Calculated properties

At the r²SCAN+U level, alpha-VO(TeO3) (for T = 300 K) shows an intragranular κ_lat along the a axis (grain size 100 nm) of 4.8 W/m-K, an intragrain lattice thermal conductivity along b for a grain size of 100 nm of 4.0 W/m-K and a lattice thermal conductivity along the c axis within a single 100 nm grain of 4.5 W/m-K.
At the HSE level, Na2Be2F7 [C2/m, #12] shows a calculated minimum direct band gap of 2.93 eV.
According to GW (G0W0 from PBE), ZnTe [P3m1] has a calculated E_g of 2.35 eV. Experimentally, ZnTe (cubic, F-43m) has a band gap of 2.28 eV (300 K, direct).
At the SevenNet-0+D3(BJ) (machine-learned potential) level, C4H16B5NO11 [P1, #1] shows a mean atomic volume of 9.3 A^3/atom. Experiment gives it a volume of 9.50 Å³/atom (120 K, diffraction).